formula & symmetry & theory & birefringence Δn calculated with HSE06 & HSE06 refractive index & observed \\
\hline
indium antimonide & - & HSE06, on the structure from r²SCAN+rVV10, of the electrons alone, at long wavelengths & 0.000 & 3.763 & refractive index 3.95 (at 10060 nm) \\
YScO3 & Pnma & HSE06, on the structure from r²SCAN, of the electrons alone, at long wavelengths & 0.046 & 2.018 & - \\